DFT results

crystal  space group  case  theory  remark  result  experimental value
Cs3In2I5  C2/m  -  PET-MAD-S 1.6 (machine-learned potential)  without LO-TO splitting  maximum zone-center phonon frequency (no LO-TO splitting) 78 1/cm  -
Ca4GeP4  P4_2/nmc, tetragonal  calcium on the germanium site  DD-RSH-CAM  -  ε(2+/0) − Ev 0.45 eV; Ec − ε(2+/0) 0.51 eV; ε(0/2-) − Ev 0.64 eV; Ec − ε(0/2-) 0.32 eV  -
Cs2TiI5Br  I4mm  -  r2SCAN+rVV10  -  distance to the convex hull 4 meV per atom; atomization energy per atom 3.09 eV/atom; density 4.72 g cm⁻³; heat of formation with spin-orbit effects included -1.387 eV/atom  -
WPt2Co  Cmcm, orthorhombic  -  r2SCAN  -  calculated bandgap energy 0.00 eV  -
ZnGa2O4 spinel  -  -  PBEsol  -  formation energy per atom -1.86 eV/atom  -
(101)-oriented tetragonal SiS2 surface  I-42d, tetragonal  terminated by a half layer of S over S and Si  r2SCAN  -  surface energy 0.76 J/m2  -
Mg2AlGa3O8  R-3m, rhombohedral  +1.5% shear strain between [11-20] and [1-100]  PBEsol  -  lowest optical phonon frequency at Γ (imaginary shown as negative) 132.7 1/cm; mean electronic dielectric constant ε∞ 3.586; orientationally averaged refractive index in the long-wavelength limit 1.894  -
MnCoZn2  P4/mmm  -  rVV10  -  orbital magnetic moment of the most magnetic element 0.018 Bohr magnetons  -
Hf2Pt2Cu2InAl  P-4m2  -  r2SCAN  -  mean Bader basin volume V_Bader of Hf 13.1 Å^3; mean Bader basin volume V_Bader of Pt 24.9 Å^3; mean Bader basin volume V_Bader of Cu 14.8 Å^3; mean Bader basin volume V_Bader of In 17.1 Å^3; mean Bader basin volume V_Bader of Al 7.8 Å^3  -
Ta3RhPt2  P4/mmm  -  r2SCAN  -  unscreened free-electron (Drude) plasma energy 6.18 eV; minimum Drude plasma frequency over polarization directions 5.16 eV; energy of the lowest plasmon mode 14.40 eV; localised surface plasmon Q factor (−ε1/ε2) for 633 nm light 0.07; αs (opaque sample) 37 %; visible transmittance T_vis at a film thickness of 10 nm 15 %  -
Li2Al(CO3)(PO4)  P2_1/m, monoclinic  -  r2SCAN  -  EFG Vzz (Li) 0.121 ×10²¹ V/m²; asymmetry parameter η of the Li EFG tensor 0.85; unsigned quadrupole coupling constant (QCC) of Li 0.117 MHz; highest zero-field quadrupole resonance frequency of the Li nuclei 0.065 MHz; EFG Vzz (Al) -0.74 ×10²¹ V/m²; asymmetry parameter η of the Al EFG tensor 0.19  -
Sr2FeSbO6  C2/m, monoclinic  -  r2SCAN+U shifted to the HSE06 gap  -  direct absorption onset at α = 1 μm⁻¹ 3.93 eV; calculated onset–gap separation (E_onset − E_gap) 0.45 eV; direct absorption onset at α = 10 μm⁻¹ 4.13 eV; α at 589 nm (direct transitions only) 0.00 per μm; ideal solar cell efficiency for a 0.5 μm thick absorber with direct absorption only 0.1 %  -
HfAs2O6F2  P-3m1, trigonal  -  HSE06+D3  -  lowest optical phonon frequency at Γ (imaginary shown as negative) -43.40 1/cm  -
HfSiO4  I4_1/amd, tetragonal  lanthanum–silicon defect pair (La_Hf–Si_Hf)  HSE06  the host may rearrange around La_Hf–Si_Hf(+1)  ε(2+/+) − Ev 0.13 eV; Ec − ε(2+/+) 7.11 eV; ε(+/0) − Ev 0.76 eV; Ec − ε(+/0) 6.48 eV  -
amorphous Li2O-doped SiO2 (11.7 mol% Li2O)  -  -  r2SCAN+rVV10  a learned potential made the glass; this method failed its lab check; its conductivities tend to be low  thermal conductivity at 100 K from Allen-Feldman theory 0.457 W/m·K; thermal conductivity at 150 K from Allen-Feldman theory 0.648 W/m·K; thermal conductivity at 200 K from Allen-Feldman theory 0.784 W/m·K; thermal conductivity at 250 K from Allen-Feldman theory 0.882 W/m·K; thermal conductivity at 400 K from Allen-Feldman theory 1.06 W/m·K; thermal conductivity at 500 K from Allen-Feldman theory 1.12 W/m·K  -
CdFe2Te4  I-4, tetragonal  -  HSE06  -  calculated bandgap energy 1.27 eV  -
Li3BN2  P2_1/c, monoclinic  nitrogen-site carbon, site 4e at 0.07 0.56 0.78  r2SCAN with HSE06 band edges  -  ε(0/-) − Ev 1.80 eV; Ec − ε(0/-) 2.90 eV  -
Ca2ZnF6  P2_1/c, monoclinic  -  r2SCAN  -  calculated bandgap energy 6.25 eV  -
Li2YbGeOS3  Cm  -  r2SCAN shifted to the HSE06 gap+SOC  -  index of refraction at 589 nm for light polarized 16° from the c-axis 2.80; refractive index for 589 nm light polarised at an angle of 56° to the a-axis 2.98; refractive index n along [010] at λ = 589 nm 3.12  -
LiPd3H4  Pbam  -  r2SCAN with the coupling to phonons  -  electronic specific heat coefficient γ calculated with r2SCAN 5.12 mJ/(mol K²)  -
Ti4NiCu3  P4mm, tetragonal  -  LDA  doubtful: it includes the strain energy of another functional's geometry  formation energy per atom -0.19 eV/atom  -
(0001)-oriented Bi8Se3 surface  R-3m, rhombohedral  terminated by Bi over Bi and Se  r2SCAN+rVV10  -  vacuum work function 4.52 eV  -
spinel CdCr2O4  Fd-3m, cubic  -  r2SCAN+U  -  V/N 11.5 A^3/atom  volume = 11.34 Å³/atom (diffraction)
Hf3ZnN  Cmcm  -  r2SCAN  -  density 12.56 g cm⁻³; E_compound − E_competing phases -50 meV per atom; atomization energy per atom 6.10 eV/atom; N(EF) 0.61 per eV per atom  -
C16H36I8N4O4Pb3  P-1  -  r2SCAN+rVV10  -  average net Bader charge per N atom -1.21 e; average net Bader charge per H atom 0.09 e; average net Bader charge per Pb atom 1.04 e; average net Bader charge per C atom 0.48 e; average net Bader charge per O atom -1.20 e; average net Bader charge per I atom -0.57 e  -
PbHg2S2Se  C2, monoclinic  -  rev-vdW-DF2  -  mh* (harmonic average over directions) 0.613 m₀  -
Nb3SeTe8  C2/m, monoclinic  +3.38% shear strain between [100] and [010]  rVV10  -  lowest optical phonon frequency at Γ (imaginary shown as negative) -31.68 1/cm  -
BiOF  R-3m, rhombohedral  -  r2SCAN  -  distance to the convex hull 32 meV per atom; atomization energy per atom 3.91 eV/atom; density 8.72 g cm⁻³; heat of formation with spin-orbit effects included -1.742 eV/atom  BiOF (E0_1 type, P4/nmm): density = 9.1 g/cm³
La3Pd3Al8  Immm, orthorhombic  -  r2SCAN  -  C_abs/V of a small sphere in water (400–700 nm) 14 μm²/μm³; C_abs/V of a small sphere in water (700–1350 nm) 3.9 μm²/μm³  -
Hf2ZrFe2Pd2As4  Pm, monoclinic  -  r2SCAN  -  N(EF) 0.17 per eV per atom  -
Rb2AgNbO4  I-4, tetragonal  -  r2SCAN  -  hole eff. mass (ab plane) 5.7 m₀; m*h,∥c 2.6 m₀  -
Cu2Zn2Ga  C2/m, monoclinic  -  r2SCAN  -  N(EF) 0.24 per eV per atom  -